We ran PBE on NaCl-type scandium arsenide and found that its cell volume per atom is 20.7 Å³ per atom. Experiment gives it a volume of 20.39 Å³/atom (diffraction).

We ran PBE on TiBeSi [P6_3/mmc] and found that its cell volume per atom is 12.7 Å³ per atom.

We ran PBE on CrB-type calcium monosilicide and found that its cell volume per atom is 23.9 Å³ per atom. Experiment gives CaSi (Cmcm) a volume of 24.22 Å³/atom (diffraction).

When K3Bi2O2F5 [I4/mmm] is calculated with r²SCAN, the cell volume per atom is 16.8 Å³ per atom.